DFT results

Within PET-OMat-S (machine-learned potential), MgCoSb (F-43m) is found to have a volume of 18.5 Å³ per atom.

Ta (Pm-3n) was studied in MACE-MPA-0 (machine-learned potential), where its volume equals 18.7 Å³ per atom. As measured, Ta (P-421m) has a volume of 18.41 Å³/atom (diffraction).

SrMg4Ag2 (P42/mnm) was studied in r²SCAN, where its volume equals 23.8 Å³ per atom.

Within GGA-PBEsol, CsLiTeBr6 (P312) is found to have a volume of 37.9 Å³ per atom.

Within r²SCAN, LiPb2InO6 (R3) is found to have a volume of 12.8 Å³ per atom.

MnIr2Al3 (P4/mmm) was studied in r²SCAN (remark: doubtful), where its volume equals 13.5 Å³ per atom.

Within r2SCAN+rVV10, LaNbS4 (Pnna) is found to have a volume of 23.3 Å³ per atom.

CdZrF6 (P-31c) was studied in GGA-PBEsol, where its volume equals 16.3 Å³ per atom.

Within r²SCAN, MgNb2O4 (Pbcm) is found to have a volume of 11.3 Å³ per atom.

Sr3Ga2As4 (C2/m) was studied in r2SCAN+rVV10, where its volume equals 26.4 Å³ per atom.

CdIr2Se4 (C2/m) was studied in r²SCAN, where its volume equals 21.8 Å³ per atom.

Ge7Se12F4 (P-4) was studied in r2SCAN+rVV10, where its volume equals 24.4 Å³ per atom.

BaMn2Sb2 (I4/mmm) was studied in r2SCAN+D3 (remark: D3 may have made this false), where its volume equals 27.4 Å³ per atom.

Within HSE06+D3, Bi2Se3 (C2/m) is found to have a volume of 29.3 Å³ per atom. When Bi2Se3 (R-3m) is measured, the volume is 28.38 Å³/atom (diffraction).

SrCaPb2Te4 (P2/m) was studied in r²SCAN, where its volume equals 35.3 Å³ per atom.

TaP (I41md) (-1.6% biaxial strain parallel to (001)) was studied in GGA-PBEsol, where its volume equals 15.3 Å³ per atom.